With DFT-PBEsol, we obtain for hexagonal HfB2 (under an applied pressure of 10 GPa) a S_298.15 of 39.54 J/(mol K). When HfB2 (P6/mmm) at ambient pressure is measured, the standard entropy is 10.2 cal/(mol K) (298 K).

Calculations on C2 Ta1 Ti1 (R-3m) with DFT-PBEsol yield a S_298.15 of 64.72 J/(mol K).

Calculations on beta-tin Si (I4_1/amd) with PET-OMAD-S (machine-learned potential) yield a S_298.15 of 25.83 J/(mol K). In the lab, Si (Fd-3m) shows a standard entropy of 18.83 J/(mol K) (298.15 K).

Calculations on Mo2 W1 (I4/mmm) with DFT-PBEsol yield a S_298.15 of 89.97 J/(mol K).

Calculations on Mg1 S1 Se1 Zn1 (P3m1) with DFT-PBEsol yield a S_298.15 of 127.80 J/(mol K).

Calculations on N3 Nb1 Ta2 (P-6m2) with PET-OMAD-S (machine-learned potential) yield a S_298.15 of 106.20 J/(mol K).

Calculations on La1 Rb1 S2 (R-3m) with DFT-PBEsol yield a S_298.15 of 151.04 J/(mol K).

Calculations on Ge1 Si1 (P-3m1) with DFT-PBEsol yield a S_298.15 of 51.96 J/(mol K).

With DFT-PBEsol, we obtain for CdZn2S2Te (P3m1) a S_298.15 of 216.90 J/(mol K).

With DFT-PBEsol, we obtain for hcp Re (P6_3/mmc) a S_298.15 of 36.54 J/(mol K). When Re (P63/mmc) is measured, the standard entropy is 36.9 J/(mol K) (298.15 K, evaluated compilation).

Calculations on hexagonal MoP (under an applied pressure of 4 GPa) with DFT-PBEsol yield a S_298.15 of 39.98 J/(mol K).

With DFT-PBEsol, we obtain for TaHfC2 (P-3m1) a S_298.15 of 89.72 J/(mol K).

With DFT-PBEsol, we obtain for Cd1 Se1 Te1 Zn1 (P3m1) a S_298.15 of 173.48 J/(mol K).

Calculations on Ga2 N1 P1 (P-4m2) with PET-OMAD-S (machine-learned potential) yield a S_298.15 of 89.04 J/(mol K).

With PET-OMAD-S (machine-learned potential), we obtain for Cu1 Ir1 (P-6m2) a S_298.15 of 71.32 J/(mol K).

Calculations on Ge2 Si1 Sn1 (P-4m2) with DFT-PBEsol yield a S_298.15 of 128.40 J/(mol K).

Calculations on TiHfCN (P4/mmm) with PET-OMAD-S (machine-learned potential) yield a S_298.15 of 68.44 J/(mol K).

With PET-OMAD-S (machine-learned potential), we obtain for Rb1 S2 Sc1 (R-3m) a S_298.15 of 127.72 J/(mol K).

With PET-OMAD-S (machine-learned potential), we obtain for In1 Na1 O2 (R-3m) a S_298.15 of 89.28 J/(mol K).

With DFT-PBEsol, we obtain for Be1 Cd1 S1 Se1 (P3m1) a S_298.15 of 124.36 J/(mol K).

With DFT-PBEsol, we obtain for Ga3 N1 P2 (P3m1) a S_298.15 of 148.98 J/(mol K).

Calculations on KSnP (P63mc) with PET-OMAD-S (machine-learned potential) yield a S_298.15 of 114.27 J/(mol K).

With DFT-PBEsol, we obtain for alpha-quartz BeF2 (P3121) a S_298.15 of 55.02 J/(mol K). As measured, it has a standard entropy of 53.4 J/(mol K) (298.15 K, evaluated compilation).

Calculations on MoHfC2 (P-3m1) with PET-OMAD-S (machine-learned potential) yield a S_298.15 of 87.76 J/(mol K).

With DFT-PBEsol, we obtain for delafossite CuInO2 (R-3m) a S_298.15 of 97.24 J/(mol K).

With DFT-PBEsol, we obtain for anti-CdCl2-type Cs2O (R-3m) (at 3 GPa) a S_298.15 of 132.84 J/(mol K). Measurements on Cs2O (hexagonal, R-3m) at ambient pressure find a standard entropy of 146.9 J/(mol K) (298 K).

Calculations on omega-Zr (P6/mmm) with DFT-PBEsol yield a S_298.15 of 38.88 J/(mol K). In experiments on Zr (P63/mmc), the standard entropy is 39 J/(mol K) (298.15 K, evaluated compilation).

With DFT (LDA), we obtain for Ba2 Cl1 N1 (R-3m) a S_298.15 of 159.68 J/(mol K).

Calculations on Ti (P6/mmm) (at 3 GPa) with PET-OMAD-S (machine-learned potential) yield a S_298.15 of 29.11 J/(mol K). Measurements on Ti (α, P63/mmc) at ambient pressure find a standard entropy of 7.24 cal/(mol K) (298 K).

Calculations on As1 K3 (P6_3/mmc) with DFT-PBEsol yield a S_298.15 of 195.96 J/(mol K).

With PET-OMAD-S (machine-learned potential), we obtain for theta-Al2Cu (under an applied pressure of 1.5 GPa) a S_298.15 of 85.71 J/(mol K).

Calculations on Al2 Ni1 Ru1 (P4/mmm) with DFT-PBEsol yield a S_298.15 of 98.52 J/(mol K).